Calculated properties

Ca2MoO6Ta (No. 14) was studied in r2SCAN+U shifted to the HSE06 gap, where its theoretical blueshift of the absorption onset from the bandgap equals 0.66 eV, its direct absorption onset at α = 10 μm⁻¹ equals 3.30 eV, its α at 589 nm (direct transitions only) equals 0.00 per μm and its ideal solar conversion efficiency of a 0.5 micron thick PV cell without phonon-assisted absorption equals 3.9 %.
CuMoRu2 (No. 225) was studied in r2SCAN, where its magnetic moment equals 0.00 Bohr magnetons per atom.
Within r2SCAN+rVV10, Au(111) (Fm-3m) with a CoSi2(111) (Fm-3m) overlayer is found to have a work of separation of 2.55 J m-2, a minimum atom–atom distance between film and substrate of 2.39 Å and a contact potential V_c of -0.0978 eV.
Within r2SCAN, Cu2O5Y2 (No. 141) is found to have a formation enthalpy of -2.22 eV/atom. Experiment gives Cu2O5Y2 (Pna21) a formation enthalpy of -2210 kJ/mol (powder, 298.15 K).
O8ScTa2V (No. 3) (biaxially strained by +3% in the (001) plane, cell otherwise fixed) was studied in PBEsol, where its magnetic moment equals 0.17 Bohr magnetons per atom.
Within r2SCAN+rVV10, amorphous GeTeSe (atomic ratio Ge:Te:Se = 34:39:27) (remark: a learned potential made the glass) is found to have a material density of 4.937 g/cm³, a Young's modulus of 20.016 GPa, an average coordination number of 2.700, an average distance between bonded atoms of 2.552 Å and a formation energy of -0.044 eV/atom.
Ca2Pt4Zn5 (No. 69) was studied in r2SCAN, where its shortest Pt–Zn distance equals 2.50 Å and its shortest Ca–Pt distance equals 3.08 Å.
Bi2GaSc6 (No. 189) was studied in r2SCAN, where its Re(ε) at 633 nm equals 3.2 and its absorptive part ε_2 of the complex permittivity for 633 nm light equals 19.
Within r2SCAN+U, O4V2Zn (No. 88) is found to have a mass-specific heat capacity at 300 K of 0.572 kJ/(kg K).
BiSb2Te4 (No. 166) was studied in r2SCAN+rVV10, where its formation enthalpy equals -0.10 eV/atom.
Within r2SCAN, the Ge(100) surface (No. 96) (top layer Ge, then Ge, Ge and Ge) is found to have a surface energy γ of 1.02 J m-2. Experiment gives Ge (Fd-3m) a surface energy of 1.06 J/m² ({111} implied).
RuYZn2 (No. 62) was studied in r2SCAN, where its average Bader charge of Y equals 1.63 e, its average Bader charge of Ru equals -1.22 e and its average Bader charge of Zn equals -0.20 e.
the Sc(0001)–monolayer antimonene interface was studied in r2SCAN+rVV10 (remark: the sheet didn't stay whole), where its unrelaxed interfacial cleavage energy equals 3.23 J m-2, its vertical separation d_z at the interface equals 2.26 Å, its WF of the contact equals 3.50 eV and its shift of the vacuum level caused by the 2D overlayer equals 0.792 eV.
Li on the Mg site (Li(Mg)) in As3Mg2PSn2 (No. 5) was studied in r2SCAN+rVV10 with HSE06 band edges, where its (0/-) charge transition level above the VBM equals 0.04 eV and its (0/-) charge transition level below the CBM equals 1.44 eV.
Within r2SCAN, Fe3CoPt6 (P21/m) is found to have a plasma energy ħω_p of 3.97 eV, an RMS Fermi velocity of 4.18 ×10⁵ m/s, a ρ_0λ product of 18.9 ×10⁻¹⁶ Ω m², a minimum plasma frequency of 3.52 eV, a largest principal plasma frequency of 4.46 eV and a ρ × λ (best axis) of 14.1 ×10⁻¹⁶ Ω m².
Within GAM, Ca4SeTe3 (Cmmm) is found to have a formation enthalpy of -1.31 eV/atom.
HfS3 (No. 63) was studied in HSE06 + spin-orbit coupling, where its Seebeck coefficient along a at zero doping and T = 900 K equals -415 μV K⁻¹, its Seebeck tensor component S_bb at 900 K without doping equals 485 μV K⁻¹ and its intrinsic S_cc(900 K) equals -504 μV K⁻¹.
CSi2ThW2 (No. 123) was studied in r2SCAN, where its magnetic moment equals 0.00 Bohr magnetons per atom.
MgNiPd6 (P4/mmm) was studied in r2SCAN, where its average Bader charge of Mg equals 1.62 e, its average Bader charge of Ni equals 0.39 e and its average Bader charge of Pd equals -0.33 e.
Within r2SCAN+rVV10, Br8NaPaTl2 (No. 10) is found to have a formation enthalpy of -1.35 eV/atom.
Within r2SCAN+rVV10, NaBiSeS (R3m) is found to have a K_0 of 44 GPa.
Sr2AuAs (Fm-3m) was studied in HSE06, where its theoretical energy band gap equals 0.78 eV.
Within BEEF-vdW, Te2V (No. 186) ((0001) plane strained biaxially by +2.25%) is found to have a magnetic moment of 0.41 Bohr magnetons per atom.
Within HSE06, B2NiRh3 (No. 12) is found to have a theoretical energy band gap of 0.00 eV.